La2AlSe (Cmcm) by r²SCAN+rVV10 → energy above the hull (EAH) 47 meV atom⁻¹, cohesive energy 5.05 eV per atom, DOS(E<sub>F</sub>) 0.59 per eV per atom, bare electronic specific heat coefficient γ 5.60 mJ/(mol K²), crystal density 5.45 g/cm3
La<sub>5</sub>YSn<sub>3</sub> (P6<sub>3</sub>/mcm) by r²SCAN → energy above the hull (EAH) 59 meV atom⁻¹, cohesive energy 4.42 eV per atom, DOS(E<sub>F</sub>) 0.67 per eV per atom, bare electronic specific heat coefficient γ 14.31 mJ/(mol K²), crystal density 6.58 g/cm3, formation energy per atom including spin-orbit coupling -0.697 eV per atom
FeAs3O9 (Cc) by r²SCAN+U → vibrational entropy at 50 K 20 J/(mol K), vibrational entropy at 100 K 66 J/(mol K), vibrational entropy at 200 K 166 J/(mol K), vibrational entropy at 298 K 250 J/(mol K), vibrational entropy at 600 K 434 J/(mol K), vibrational entropy at 1000 K 589 J/(mol K)
L12-ordered NiPt<sub>3</sub> by PBEsol+DMFT → γ<sub>el</sub> 27.380 mJ/(mol K²)
CeNpSe<sub>2</sub>S (Cmcm) by r²SCAN+rVV10 → energy above the hull (EAH) 14 meV atom⁻¹, cohesive energy 5.66 eV per atom, DOS(E<sub>F</sub>) 0.05 per eV per atom, bare electronic specific heat coefficient γ 0.65 mJ/(mol K²), crystal density 7.02 g/cm3, formation energy per atom including spin-orbit coupling -2.078 eV per atom
Mg<sub>2</sub>ZnRuO<sub>6</sub> (R3) by r²SCAN → energy above the hull (EAH) 55 meV atom⁻¹, cohesive energy 4.68 eV per atom, DOS(E<sub>F</sub>) 0.30 per eV per atom, bare electronic specific heat coefficient γ 7.0 mJ/(mol K²), crystal density 4.98 g/cm3
Ba4Se2IBr (P2/m) by r²SCAN+rVV10 → energy above the hull (EAH) 15 meV atom⁻¹, cohesive energy 4.24 eV per atom, DOS(E<sub>F</sub>) 0.46 per eV per atom, bare electronic specific heat coefficient γ 8.72 mJ/(mol K²), crystal density 5.11 g/cm3, formation energy per atom including spin-orbit coupling -2.078 eV per atom
AlGa3N4 (P-43m) by GGA-PBEsol → orientation-averaged linear thermal expansion coefficient α<sub>L</sub>(300 K) 3.656 ×10⁻⁶ K⁻¹, Gruneisen gamma at room temperature 0.825, isobaric heat capacity C<sub>p</sub> at room temperature 137.44 J/(mol K), entropy at 298.15 K 119.04 J/(mol K)
Mg<sub>2</sub>CrPt<sub>9</sub> (P4/mmm) by r²SCAN → energy above the hull (EAH) 0.0 meV atom⁻¹, cohesive energy 5.37 eV per atom, DOS(E<sub>F</sub>) 0.92 per eV per atom, bare electronic specific heat coefficient γ 25.9 mJ/(mol K²), crystal density 17.08 g/cm3, formation energy per atom including spin-orbit coupling -0.509 eV per atom
LiMgP (P-43m) by r²SCAN, quasi-harmonic to first order, at constant pressure, with the electrons' part, if any → heat capacity at constant pressure at room temperature (r2SCAN) 66.3 J/(mol K)
LiNi4Cd (F-43m) by r²SCAN → energy above the hull (EAH) 86 meV atom⁻¹, cohesive energy 3.54 eV per atom, DOS(E<sub>F</sub>) 0.61 per eV per atom, bare electronic specific heat coefficient γ 8.64 mJ/(mol K²), crystal density 7.77 g/cm3
orthorhombic LaGaO<sub>3</sub> by first-order quasi-harmonic phonons in HSE06 (with r²SCAN's k-mesh correction) → α<sub>L</sub> (directional avg., 300 K, HSE06) 7.4 ×10⁻⁶ K⁻¹, average linear CTE (300–1000 K, HSE06) 8.8 ×10⁻⁶ K⁻¹, HSE06 Grüneisen parameter γ at room temperature 1.35, HSE06 thermal pressure coefficient at room temperature 3.84 MPa/K, B<sub>Reuss</sub> at room temperature from HSE06 169.6 GPa, isobaric molar heat capacity at room temperature using the HSE06 hybrid functional 102.5 J/(mol K) [expt.: linear thermal expansion coefficient 10.6 10⁻⁶/K (orthorhombic, single crystal), bulk modulus 165 GPa (second-order Birch-Murnaghan fit to published V-P data)]
MnTa<sub>4</sub>S<sub>8</sub> (P6<sub>3</sub>/mmc) by r²SCAN → energy above the hull (EAH) 0.0 meV atom⁻¹, cohesive energy 5.78 eV per atom, DOS(E<sub>F</sub>) 0.36 per eV per atom, bare electronic specific heat coefficient γ 11.0 mJ/(mol K²), crystal density 7.08 g/cm3, formation energy per atom including spin-orbit coupling -1.263 eV per atom
Sc<sub>3</sub>AgC (I4/mcm) by r²SCAN → energy above the hull (EAH) 0.0 meV atom⁻¹, cohesive energy 4.99 eV per atom, DOS(E<sub>F</sub>) 0.96 per eV per atom, bare electronic specific heat coefficient γ 11.35 mJ/(mol K²), crystal density 4.64 g/cm3
ScHf<sub>6</sub>N<sub>8</sub> (Fm-3m) by r²SCAN → energy above the hull (EAH) 28 meV atom⁻¹, cohesive energy 7.29 eV per atom, DOS(E<sub>F</sub>) 0.12 per eV per atom, bare electronic specific heat coefficient γ 4.2 mJ/(mol K²), crystal density 11.3 g/cm3, formation energy per atom including spin-orbit coupling -1.921 eV per atom
CaLa<sub>3</sub>Mn<sub>4</sub>O<sub>12</sub> (Pm) by r²SCAN+U → energy above the hull (EAH) 0.0 meV atom⁻¹, DOS(E<sub>F</sub>) 0.09 per eV per atom, bare electronic specific heat coefficient γ 4.2 mJ/(mol K²), crystal density 6.17 g/cm3